{"formula": "Ca3Al3P", "sg": "P21/m", "xc": "DFT (r2SCAN)", "volume-normalized absorption cross section of a small nanosphere in water (400–700 nm) [μm²/μm³]": 15, "volume-normalized absorption cross section of a small nanosphere in water (700–1350 nm) [μm²/μm³]": 5.7}
{"formula": "BaAgTe2S4", "sg": "I-42m", "xc": "r2SCAN+rVV10", "enthalpy of formation [eV/atom]": -0.62}
{"formula": "Ba2Bi2Si4O13", "sg": "C2/c", "xc": "DFT (r2SCAN)", "valence-band separation Ev1 − Ev2 [eV]": 0.00}
{"formula": "L12 FePd3", "sg": "Pm-3m", "xc": "MS2", "μ_spin(Fe) [μ_B]": 3.46, "μ_spin(Pd) [μ_B]": 0.38, "observed": "ordered moment 2.72 μB (Cu3Au type, for Fe, ordered state), ordered moment 0.35 μB (AuCu3 type, for Pd)"}
{"formula": "C6H12N2O5", "sg": "C2/c", "xc": "r2SCAN+rVV10", "cell volume per atom [Å3/atom]": 8.1, "observed": "volume 8.88 Å³/atom (294 K, diffraction)"}
{"formula": "Pt2PdAl", "sg": "Fmmm", "xc": "DFT-PBEsol", "remark": "without LO-TO splitting", "ω_max(Γ) [cm^-1]": 312}
{"formula": "Ti3GaC2 MAX phase", "xc": "PBEsol+DMFT at 600 K with a fixed double counting, paramagnetic", "charge gap of the paramagnetic DMFT solution [eV]": 0.0, "DFT+DMFT mass enhancement factor": 1.11, "DMFT Sommerfeld coefficient Cel/T per formula unit [mJ/(mol K²)]": 4.9, "DMFT instantaneous local magnetic moment [μ_B]": 1.532, "long-time μ_loc (DMFT) [μ_B]": 0.06}
{"formula": "Pbcn BiVO4(010) on Cmc21 Si2N2O(110)", "xc": "r2SCAN+rVV10 with HSE06 band edges", "hole barrier from the film into the substrate [eV]": -0.36, "electron barrier from the substrate into the film [eV]": -3.46}
{"formula": "TlCuMnCl5", "sg": "C2/c", "xc": "r2SCAN+U+rVV10", "principal component of the electric field gradient at the thallium site [×10²¹ V/m²]": 9.47, "electric field gradient asymmetry η at the thallium nucleus": 0.03, "principal component of the electric field gradient at the copper site [×10²¹ V/m²]": -14.3, "electric field gradient asymmetry η at the copper nucleus": 0.00, "magnitude of CQ(Cu) [MHz]": 76.1, "highest ν_NQR(Cu) [MHz]": 38.1}
{"formula": "ZnBeO2", "sg": "I-42d", "xc": "DFT (r2SCAN)", "energy above the convex hull [meV atom⁻¹]": 43, "cohesive energy Ec [eV/atom]": 5.00, "mass per unit volume [g/cm³]": 4.93}
{"formula": "Zn2SSe", "sg": "Pm", "xc": "HSE06@PBE", "calculated bandgap [eV]": 2.59}
{"formula": "SrCa3Ag6Ga2", "sg": "R3m", "xc": "DFT-PBEsol", "lowest zone-center optical phonon frequency (negative if imaginary) [cm^-1]": 55.99}
{"formula": "GdDyO2(OH)2", "sg": "Pm", "xc": "DFT (r2SCAN)", "remark": "4f levels left out", "calculated minimum vertical gap between the valence and conduction bands [eV]": 4.54}
{"formula": "Sc2ZrRh3", "sg": "P4/mmm", "xc": "DFT (r2SCAN)", "magnitude of CQ(Zr) [MHz]": 2.33, "highest ν_NQR(Zr) [MHz]": 0.700}
{"formula": "Mg4GeSe5", "sg": "I4/m", "case": "+0.5% biaxial strain in the (001) plane", "xc": "TASK", "calculated minimum direct band gap [eV]": 1.711}
{"formula": "LaAuS2", "sg": "Pmma", "xc": "DFT (r2SCAN)", "cell volume per atom [Å3/atom]": 25.5}
{"formula": "C27H29NO6S", "sg": "P1", "xc": "r2SCAN+rVV10", "minimum hydrogen–nitrogen bond distance d_min [Å]": 1.02, "minimum carbon–hydrogen bond distance d_min [Å]": 1.08, "nearest-neighbour spacing d(C–C) [Å]": 1.39, "minimum carbon–oxygen bond distance d_min [Å]": 1.40, "minimum oxygen–sulfur bond distance d_min [Å]": 1.45}
{"formula": "NiSc2N2", "sg": "I4/mmm", "xc": "DFT (r2SCAN)", "remark": "metallic, and in good metals electrons carry most of the heat", "bulk-to-shear modulus ratio": 1.61, "longitudinal sound velocity vL [km/s]": 8.28, "shear wave velocity [km/s]": 4.83, "average elastic wave velocity vm [km/s]": 5.36, "θD [K]": 703, "minimum lattice thermal conductivity [W/m·K]": 1.9}
{"formula": "GaAl4As3P2", "sg": "R3m", "xc": "DFT (r2SCAN)", "remark": "without LO-TO splitting", "ω_max(Γ) [cm^-1]": 456}
{"formula": "Ca3Pd4", "sg": "R-3", "xc": "DFT (r2SCAN)", "elastic constant C15 [GPa]": 3.2}
{"formula": "ZnSc2O", "sg": "R-3m", "xc": "DFT (LDA)", "enthalpy of formation [eV/atom]": -1.84}
{"formula": "ScTiCr4", "sg": "I-4m2", "xc": "DFT (r2SCAN)", "mass per unit volume [g/cm³]": 5.35}
{"formula": "Cd2Pb4Se3S3", "sg": "P1", "case": "on the lattice of Cd2Hg4Se3S3", "xc": "mBJ", "calculated minimum direct band gap [eV]": 1.914}
{"formula": "Rh4Ni5", "sg": "I4/mmm", "xc": "DFT-PBEsol", "bulk modulus B0 [GPa]": 247}